Formula, Space group, Case, Theory, Remark, Maximum zone-center phonon frequency (no LO-TO splitting) [cm^-1], observed
trigonal W2CuCS2, #156, -, PET-OMAD-S (machine-learned potential), without LO-TO splitting, 648, -
monoclinic GdB12H12, #9, -, r2SCAN meta-GGA, has imaginary modes; without LO-TO splitting, 2667, -
ScZrN2, P4/mmm, -0.5% uniaxial strain along [110], optPBE-vdW, without LO-TO splitting, 499, -
tetragonal FePdNi6, #123, -, r2SCAN meta-GGA, without LO-TO splitting, 279, -
tetragonal Sc8Zr2ZnHg, #139, +2% [110] uniaxial strain, r2SCAN meta-GGA, without LO-TO splitting, 220, -
w-BN, -, +0.5% (11-20) biaxial strain, DFT (PBEsol), without LO-TO splitting, 1110, "unstrained BN (hexagonal, AA' stacking, P63/mmc): highest zone-centre phonon = 1366 cm⁻¹ (Raman spectroscopy)"
triclinic NaPr(SeO4)2, #2, -, r2SCAN meta-GGA, without LO-TO splitting, 927, -
hexagonal Ba3GdRe2O9, #194, -, r2SCAN meta-GGA, without LO-TO splitting, 798, -
hexagonal Zr2V3Ru, #194, -, r2SCAN meta-GGA, without LO-TO splitting, 322, -
TiNbNi2Zn2, P-3m1, +2% uniaxial strain along [1-100], r2SCAN meta-GGA, without LO-TO splitting, 320, -
trigonal InGa2Al3N6, #156, -, DFT (PBEsol), without LO-TO splitting, 813, -
LaCrO4F, C2/m, -, r2SCAN meta-GGA, without LO-TO splitting, 985, -
rhombohedral BaZr4(AsO4)6, #148, -, r2SCAN meta-GGA, without LO-TO splitting, 999, -
berndtite (SnS2), #164, +0.8% (10-10) biaxial strain, DFT-LDA, without LO-TO splitting, 337, "unstrained SnS2 (P-3m1): highest zone-centre phonon = 339 cm⁻¹ (single crystal, room-temperature far-infrared reflectivity)"
monoclinic Y2Sc2Se3S, #6, -3% (001) biaxial strain, DFT (PBEsol), without LO-TO splitting, 342, -
orthorhombic La4Au2Zn3Ag3, #42, -, DFT (PBEsol), without LO-TO splitting, 177, -
tetragonal K2WBr6, #87, -, r²SCAN+U+rVV10, without LO-TO splitting, 214, -
CdZn4S3Te2, R3m, at 2 GPa, DFT (PBEsol), without LO-TO splitting, 342, -
rhombohedral Ba2SrUO6, #148, -, r2SCAN meta-GGA, has imaginary modes; without LO-TO splitting, 722, -
MgZn4O5, R-3m, -, DFT (PBEsol), without LO-TO splitting, 586, -
cubic Mg2GeO4, #227, -1.5% [001] uniaxial strain, BLYP, without LO-TO splitting, 707, "unstrained Mg2GeO4 (Fd-3m): highest zone-centre phonon = 777 cm⁻¹ (powder, Raman)"
AgCuIn2Te4, I-4, at 4 GPa, DFT (PBEsol), without LO-TO splitting, 202, -
triclinic CoVO3, #2, -, r²SCAN+U, without LO-TO splitting, 702, -
orthorhombic TaMn2B4, #71, -, r2SCAN meta-GGA, without LO-TO splitting, 807, -